Computed values

Within DFT (r2SCAN), a (0 0 1) slab of cubic silver sulfide (AgS2) (space group Pa-3) (9.2 Å thick film) is found to have a ⟨dNN⟩ of 2.210 Å, a slab thickness between the outermost nuclei of 7.381 Å and a closest atom–atom distance of 2.004 Å. trigonal strontium cadmium antimonide (SrCd2Sb2) (space group P-3m1) was studied in r2SCAN + SOC (remark: The undoped crystal's own electrons and holes change the coefficient by 10 μV/K or more up to 10¹⁸ per cm³ at 300 K, up to 10¹⁹ at 600 K and up to 10¹⁹ at 900 K, and the second set's often at heavier doping and lower temperature too. Those values, of which some even have their sign reversed, hang on the gap, and on giving electrons and holes the same relaxation time. r2SCAN usually makes a gap too narrow. HSE06 gives these bands a gap of 0.40 eV), where its relaxation-time-normalized electrical conductivity of the undoped crystal at room temperature equals 0.039 ×10¹⁸ per Ω m s, its relaxation-time-normalized electrical conductivity of the undoped crystal at 600 K equals 0.62 ×10¹⁸ per Ω m s and its relaxation-time-normalized electrical conductivity of the undoped crystal at 900 K equals 2.0 ×10¹⁸ per Ω m s. Within r2SCAN+rVV10, monoclinic SiSe (silicon monoselenide) (space group C2/m) is found to have a net spin moment of 0.00 μB per atom. Within r2SCAN + SOC, conduction electrons in rhombohedral Bi6O8S (space group R-3) is found to have a maximum S²σ/τ at room temperature of 9.1 ×10¹⁰ W/(m K² s), a maximum S²σ/τ at 600 K of 21 ×10¹⁰ W/(m K² s) and a maximum S²σ/τ at 900 K of 29 ×10¹⁰ W/(m K² s). Within DFT (r2SCAN), cubic Ag7AsS6 (space group P213) is found to have a ΔEf of -0.15 eV per atom. Experiment gives it a formation enthalpy of -201 kJ/mol (by electromotive force measurements). Within MS2, Ti3Pt (space group Pm-3m) is found to have a theoretical bandgap energy of 0.00 eV. In the lab, Ti3Pt (A15) shows a band gap of 0 eV (a metal, no gap). an yttrium scandate (100)/palladium(110) stack was studied in r2SCAN+rVV10 (remark: this method missed its lab check), where its out-of-plane static permittivity of the film's bulk crystal equals 20.6 and its bulk-crystal electronic permittivity of the film material in the film's out-of-plane direction equals 4.44. Within DFT (r2SCAN), tetragonal Hf2VAl intermetallic (space group P4/mmm) is found to have a worst-axis resistivity scaling figure of merit ρ0 × λ of 25.2 ×10⁻¹⁶ Ω m² and a spin polarisation of the current of -43 %. Within DFT (r2SCAN), triclinic Sr2NpO6H (space group P1) is found to have a H 1s orbital occupancy per atom of 0.3 and an occupied H 1s band centre relative to the VBM of -5.70 eV. RuOF3 (space group P212121) was studied in hybrid DFT (HSE06), where its theoretical bandgap energy equals 2.38 eV. A Cr-for-Mg substitution (Cr_Mg) in tetragonal MgAgAsO4 (space group I-4) was studied in hybrid DFT (HSE06) (remark: further charges may be stable), where its double donor level (+/2+) above Ev equals 0.25 eV, its double donor level (+/2+) below Ec equals 3.26 eV, its donor level (0/+) above Ev equals 2.08 eV and its donor level (0/+) below Ec equals 1.44 eV. Within r2SCAN+rVV10, (In2O3)0.538(SnO2)0.462 glass (remark: a learned potential made the glass) is found to have an electronic contribution to the dielectric constant of 4.41 and an ε(0) of 15.8. Within phonons at Γ and the response to a field (r2SCAN), monoclinic AlGaCu2Te2S2 (space group C2) is found to have an εs (AMSET input) of 10.8 and an effective polar-optical-phonon (POP) energy of 36 meV. Within DFT (r2SCAN), neutral interstitial Nb (Nb_i) in triclinic hafnium niobium carbide (HfNb5C4) (space group P-1) (supercell of 30 atoms) is found to have a N(E) within ~0.4 eV of EF of 0.398 states/eV per atom. orthorhombic SrBa2Li3AsSb2 (space group Amm2) was studied in DFT (r2SCAN), where its ΔEf equals -1.08 eV per atom. cubic KRb2AsF6 (space group Fm-3m) was studied in DFT (r2SCAN), where its energy spacing of the two uppermost valence bands equals 2.91 eV. R-3m NaYS2(10-14) on P-3m1 Ba3MgNb2O9(01-11) was studied in r2SCAN+rVV10, where its work of separation W_sep equals 1.57 J m⁻², its shortest nearest-neighbor distance across the interface equals 2.41 Å and its interface dipole potential equals 0.48 eV. Within MN15, trigonal Ga3InTe3S (space group P3m1) (+1% equibiaxial strain in (0001)) is found to have a theoretical bandgap energy of 2.22 eV. monoclinic PdPt3Ni6 intermetallic (space group Pm) was studied in hybrid DFT (HSE06), where its N(E) within ~0.4 eV of EF equals 0.310 states/eV per atom, its spin polarisation near the Fermi level equals -29.27 % and its largest on-site spin moment equals 1.292 μ_B. monoclinic PdSeO4 (palladium(II) selenate) (space group C2/c) was studied in DFT (r2SCAN), where its strongest infrared line wavenumber equals 764 cm-1, its IR intensity of the most intense mode equals 780 km/mol, its total infrared intensity equals 2948 km/mol and its maximum polar-mode LO frequency ωLO equals 858 cm-1. SiGe(110)/BaMg2P2(0001) was studied in r2SCAN+rVV10 with HSE06 band edges, where its VBO (SiGe − BaMg2P2) equals 1.22 eV and its CBO (SiGe − BaMg2P2) equals 0.467 eV. Within DFT (PBEsol), trigonal Ga6P5Sb (space group P3m1) is found to have a second-order elastic constant C44 of 36.32 GPa, a Hill-averaged Poisson ratio of 0.264, a Vickers hardness predicted by an empirical model of 6.362 GPa, a longitudinal sound velocity vl (polycrystalline) of 5.407 km s⁻¹, a S-wave velocity of the polycrystalline material of 3.061 km s⁻¹ and an elastic Debye temperature θD of 365.1 K. Within r2SCAN+rVV10, a zinc silicon nitride (010)/rubidium chloride (100) stack is found to have a work of separation W_sep of 0.386 J m⁻², a shortest nearest-neighbor distance across the interface of 2.23 Å and an interface dipole potential of 1.56 eV. orthorhombic titanium vanadium oxide (TiVO4) (space group C2221) was studied in r2SCAN+U, where its net spin moment equals 0.17 μB per atom.